formula	space group	case	experimental value	method	remark	result
F4HKOTe(001) surface	P2_1	F-terminated, with TeF beneath	-	DFT (r2SCAN)	-	surface energy per unit area 0.1 J m-2
P4/nmm Bi2OS2(001) on Fm-3m NaF(100)	-	-	-	r2SCAN+rVV10	-	ideal work of separation 0.27 J m-2; shortest nearest-neighbour distance across the interface 2.94 Å; interfacial dipole 0.09 eV
Cs2N2Te	R-3m	-	-	r2SCAN+rVV10 shifted to the HSE06 gap	-	calculated absorption onset energy minus bandgap 0.19 eV; optical absorption edge at 10 μm⁻¹ (direct transitions only) 2.57 eV; linear absorption coefficient (direct transitions, 589 nm) 0.00 per μm; ideal solar cell efficiency η (thickness L = 0.5 μm, direct absorption) 10.3 %
CaIn2Ni	Cmcm	-	-	DFT (r2SCAN)	-	enthalpy of formation -0.4 eV/atom
Al2Ca3Pt7(10-11) surface	R-3m	terminated by half a layer of Ca, with Pt beneath	-	DFT (r2SCAN)	-	surface relaxation Δz of the outer Ca atoms (relative to the slab center, outward positive) -0.21 Å
FeInIr2	Pm-3m	-	-	vdW-DF-C09	doubtful: it includes the strain energy of another functional's geometry	energy difference ΔE with respect to the Fm-3m ordered configuration -38.89 meV atom⁻¹
B2 iron monosilicide	-	+2% (110) biaxial strain, out-of-plane dimension fixed	-	hybrid DFT (HSE06)	-	frequency of the lowest Γ-point optical mode (negative values denote imaginary frequencies) 266.5 1/cm
orthorhombic palladium diselenide	-	300 K	PdSe2 (Pbca): thermal conductivity = 9.4 W/(m K) (nanostructure, 9.6 nm, in the basal plane, 295 K, suspended thermal bridge)	r2SCAN+rVV10	-	κL along a 11 W/m·K; κL along b 15 W/m·K; lattice thermal conductivity κl in the c direction 1.2 W/m·K
beryllium fluoride	Cm	-	-	hybrid DFT (HSE06)	-	calculated band gap 10.3 eV
trinickel diarsenide	C2/m	-	-	DFT (r2SCAN)	-	cell volume per atom 13 Å³/atom
Hg7Se6Te	R3m	fixed Cd7Se6Te cell	-	DFT (PBEsol)	-	frequency of the lowest Γ-point optical mode (negative values denote imaginary frequencies) 12.42 1/cm
Al4CoFeO8	F-43m	fixed CdCoAl4O8 cell	-	DFT (PBEsol)	-	mean density of states in a window of roughly ±0.4 eV centred on EF 0.391 states/eV per atom; spin polarisation near the Fermi level -100 %; largest local magnetic moment (spin contribution) 3.364 μ_B
layered lithium trititanate	-	-	-	DFT (r2SCAN)	-	hole polaron level above the VBM 1.76 eV; EST (hole) 0.73 eV; depth of the self-trapped hole level on O 1.76 eV
CuFeLi2O9Rh4	Cm	-	-	r2SCAN+U	-	density ρ 6.30 g/cm³; formation energy with respect to competing phases 68 meV atom⁻¹
Mg7In	P-6m2	-	-	SCAN	-	mean density of states in a window of roughly ±0.2 eV centred on EF 0.397 states/eV per atom
tungsten(VI) oxide	Im-3	-	-	r2SCAN + spin-orbit coupling	The undoped crystal's own electrons and holes change the coefficient by 10 μV/K or more up to 10¹⁹ per cm³ at 900 K, and the second set's often at heavier doping and lower temperature too. Those values, of which some even have their sign reversed, hang on the gap, and on giving electrons and holes the same relaxation time. r2SCAN usually makes a gap too narrow. HSE06 gives these bands a gap of 1.89 eV	undoped conductivity σ divided by scattering time τ at 600 K 0.00074 ×10¹⁸ per Ω m s; undoped conductivity σ divided by scattering time τ at 900 K 0.047 ×10¹⁸ per Ω m s
ordered Hg0.25Cd0.75Cl2	R-3m	S replacing Cl (SCl), 18h site at (0.16, 0.84, 0.58), in equilibrium with the host's decomposition products	-	r2SCAN+rVV10 with HSE06 band edges	-	energy of defect formation with the Fermi level at the gap centre 1.51 eV
Ta14NbSn	Cmmm	-	-	DFT (r2SCAN)	-	Ta 5d contribution to N(EF) in states per eV per Ta atom 1.00; Nb 4d contribution to N(EF) in states per eV per Nb atom 0.85; Sn 5s contribution to N(EF) in states per eV per Sn atom 0.046; Sn 5p contribution to N(EF) in states per eV per Sn atom 0.24
C10H6S2	P-1	P = 1.5 GPa	-	GW (G₀W₀@r2SCAN)	-	calculated band gap 4.2 eV
As2Pd6Si	P-62m	-	-	DFT (r2SCAN)	-	CIE L* 81; a* coordinate in CIELAB color space -3; b* coordinate in CIELAB colour space 5; C* 6
C2InV5	Immm	-	-	DFT (PBEsol)	-	Debye temperature derived from elastic moduli 568.1 K
As2Cu3LaMo6S6	R-3	-	-	DFT (r2SCAN)	-	density ρ 6.75 g/cm³; formation energy with respect to competing phases 201 meV atom⁻¹; cohesive energy per atom 4.67 eV/atom
La8P3SeS4	R-3m	-	-	r2SCAN+rVV10	-	cell volume per atom 26 Å³/atom
Ba2Bi3	Immm	(001) in-plane biaxial strain of -1%	-	DFT (r2SCAN)	-	frequency of the lowest Γ-point optical mode (negative values denote imaginary frequencies) 40.69 1/cm